DFT results

Task: estimate the r2SCAN+rVV10 with HSE06 band edges result for tetragonal Si3Ge (210) [diamond structure (310)] covered by rhombohedral RbDyO2 (10-11) (remark: 4f levels left out).
Answer: valence band offset (RbDyO2 relative to Si3Ge) -2.94 eV and conduction band offset (RbDyO2 relative to Si3Ge) 1.27 eV

Q: What does r2SCAN+rVV10 with HSE06 band edges give for Tm on Cu's site in Cu3Ga3Te4Se2 [C2] (site 4c at 0.04 0 0.29, in the growth that favours it most) (remark: further charges may be stable)?
A: The ΔEf(q = +2) with the Fermi energy at the VBM is 1.47 eV, the ΔEf(q = +1) with the Fermi energy at the VBM is 2.32 eV, the ΔEf(q = 0) with the Fermi energy at the VBM is 2.96 eV and the ΔEf(q = -1) with the Fermi energy at the VBM is 4.71 eV.

Task: estimate the r2SCAN meta-GGA result for ScSn2 [I41/amd].
Answer: average vibrational frequency of the scandium atoms 171 cm^-1 and average vibrational frequency of the tin atoms 105 cm^-1

Task: estimate the r2SCAN+rVV10 and r2SCAN result for triclinic Sb2Se5Sn [P1, triclinic].
Answer: frequency ω of the strongest infrared-active mode 175 cm^-1, intensity of the strongest IR band 389 km/mol, total infrared absorption intensity 1252 km/mol and highest polar LO phonon frequency 252 cm^-1

Task: estimate the r2SCAN+rVV10 result for Ni (111) on TiN (110) (rock salt type).
Answer: interfacial work of separation 3.44 J/m^2, work of adhesion (lesser of the work of separation and twice the metal surface energy) 3.44 J/m^2, wetting angle 66.8 degrees and equilibrium interfacial distance d0 1.91 Å

Q: What does r2SCAN+rVV10 give for triclinic C4H3Cl4O4Rb [P-1, triclinic]?
A: The energy above hull (E_hull) is 183 meV per atom, the cohesive energy of the solid is 4.33 eV atom⁻¹ and the mass per unit volume is 2.34 g/cm³.

Q: What does r2SCAN meta-GGA give for orthorhombic CoZn [Pmma, orthorhombic]?
A: The average net Bader charge per Co atom is -0.06 e and the average net Bader charge per Zn atom is 0.06 e.

Q: What does r2SCAN meta-GGA give for tetragonal NNiOSc [P4/mmm, tetragonal]?
A: The Ni RMS displacement per axis at 0 K is 0.041 Å, the Sc RMS displacement per axis at 0 K is 0.039 Å, the O RMS displacement per axis at 0 K is 0.057 Å and the N RMS displacement per axis at 0 K is 0.051 Å.

Task: estimate the DFT (PBEsol) result for orthorhombic Cu2Ru [Immm, orthorhombic].
Answer: Voigt-Reuss-Hill Poisson ratio ν_VRH 0.361, longitudinal sound velocity vl (polycrystalline) 5.396 km s⁻¹, S-wave velocity of the polycrystalline material 2.515 km s⁻¹ and Debye characteristic temperature from elastic data 366.5 K

Task: estimate the r2SCAN meta-GGA result for monoclinic AlNbO4 [C2/m, monoclinic].
Answer: highest polar LO phonon frequency 1036 cm^-1

Q: What does GW (G₀W₀@HSE06) give for Tl2SCl4IBr [I4mm] (on the lattice of Cs2SCl4IBr)?
A: The calculated Eg (direct) is 3.626 eV.

Task: estimate the r2SCAN meta-GGA result for tetragonal BaInSn2Zn [I-4m2, tetragonal].
Answer: D(EF) with spin-orbit interaction 0.24 per eV per atom

Task: estimate the r2SCAN meta-GGA result for a random mixed crystal of In0.933Sc0.067N [P6_3mc, hexagonal].
Answer: cell volume per atom 15.5 Å³/atom

Q: What does r2SCAN+rVV10 give for monoclinic O5Sb2Ti(310) [C2/c, monoclinic]?
A: The E_surf is 0.40 J/m^2.

Q: What does r2SCAN meta-GGA give for neutral interstitial Ba (Ba_i) in trigonal BaO6OsPb [P312, trigonal] (supercell of 27 atoms)?
A: The largest host-atom relaxation distance is 1.959 Å.

Task: estimate the r2SCAN meta-GGA result for monoclinic O6PdSr2Zr [P2_1/c, monoclinic].
Answer: C46 -3.5 GPa

Task: estimate the r2SCAN meta-GGA result for tetragonal CuLaPtSn2 [I-4m2, tetragonal].
Answer: D(EF) with spin-orbit interaction 0.39 per eV per atom

Q: What does r2SCAN meta-GGA give for orthorhombic AlNi8P2 [Immm, orthorhombic]?
A: The principal component of the electric field gradient at the aluminum site is 0.55 ×10²¹ V/m², the ηQ(Al) is 0.10, the Al NQCC (absolute value) is 1.94 MHz, the max. NQR freq. (Al) is 0.582 MHz, the principal component of the electric field gradient at the phosphorus site is -2.04 ×10²¹ V/m² and the ηQ(P) is 0.75.

Q: What does HSE06 + spin-orbit coupling give for holes in Cd3(BO3)2 [Pnnm]?
A: The thermoelectric power at 900 K and a carrier density of 1e+18 cm⁻³ is 730 μV/K, the thermoelectric power at 900 K and a carrier density of 1e+19 cm⁻³ is 532 μV/K, the thermoelectric power at 900 K and a carrier density of 1e+20 cm⁻³ is 337 μV/K and the thermoelectric power at 900 K and a carrier density of 1e+21 cm⁻³ is 162 μV/K.

Q: What does DFT (PBEsol) give for orthorhombic Al3Ru4Sn [Pmmm, orthorhombic]?
A: The lowest optical phonon frequency at Γ (imaginary shown as negative) is 93.63 cm^-1, the electron-phonon coupling strength λ is 0.339 and the mean free path of electrons at 300 K is 8.227 nm.

Task: estimate the r2SCAN meta-GGA result for hexagonal BPt4Y [P6/mmm, hexagonal].
Answer: formation energy per atom -0.84 eV atom⁻¹

Task: estimate the r2SCAN meta-GGA result for orthorhombic AlCoGa [Pnma, orthorhombic].
Answer: C11 233 GPa, C12 75.3 GPa, C13 109 GPa, C22 220 GPa, C23 39.3 GPa and C33 168 GPa

Task: estimate the r2SCAN+rVV10 result for hexagonal CrS4V [P-6m2, hexagonal] (600 K).
Answer: intragranular κ_lat along the a axis (grain size 100 nm) 21 W m-1 K-1, intragranular κ_lat along the b axis (grain size 100 nm) 21 W m-1 K-1 and lattice thermal conductivity κL of an individual 100 nm crystallite along the c axis 0.85 W m-1 K-1

Q: What does r2SCAN meta-GGA give for cubic O7Rh2Sr2 [Fd-3m, cubic]?
A: The magnetic Curie temperature is 235 K, the T_ord (mean field) is 381 K, the asymptotic Curie temperature is 381 K and the magnon bandwidth is 142 meV.

Q: What does r2SCAN meta-GGA give for orthorhombic BMoTa [Cmcm, orthorhombic]?
A: The D(EF) with spin-orbit interaction is 0.30 per eV per atom.

Task: estimate the r2SCAN+rVV10 result for Cs2TbHoS4 [P-3m1].
Answer: in-plane (ab) hole effective mass 0.87 m₀ and mh* along c 12 m₀

Task: estimate the DFT (PBEsol) result for tetragonal C2OsU2 [I4/mmm, tetragonal] (+1.2% (001) biaxial strain).
Answer: lowest optical phonon frequency at Γ (imaginary shown as negative) 91.76 cm^-1

Task: estimate the HSE06 hybrid DFT result for rhombohedral Ag3Cu(11-20) [R-3m, rhombohedral] (thickness t = 12.7 Å).
Answer: work function Φ 3.97 eV

Task: estimate the HSE06+D3 result for β-GaSe [P63/mmc] (-1% biaxial strain in the (10-10) plane).
Answer: lattice constant c 16.24 Å, mass per unit volume 4.999 g/cm³, nearest-neighbor distance averaged over all atoms 2.448 Å, minimum first-shell distance around Ga 2.445 Å and maximum distance from Ga to its first-shell neighbors 2.459 Å
As measured, unstrained GaSe (P63/mmc) has a = 3.742, c = 15.919 Å (diffraction). As measured, unstrained GaSe (hexagonal, P63/mmc) has a density of 5.03 g/cm³.

Task: estimate the HSE06 hybrid DFT result for YbPt2As2 [Fmmm].
Answer: DOS near EF (about ±0.4 eV) 0.373 states/eV per atom

Task: estimate the r2SCAN meta-GGA result for hexagonal Au2Ge3 [P6_3/mmc, hexagonal].
Answer: nearest-neighbour bond length d(Au–Ge) 2.62 Å

Q: What does SG4 give for hexagonal ordered Cd2PtIn0.5Al0.5 [P-6m2, hexagonal]?
A: The formation energy per atom is -0.33 eV atom⁻¹.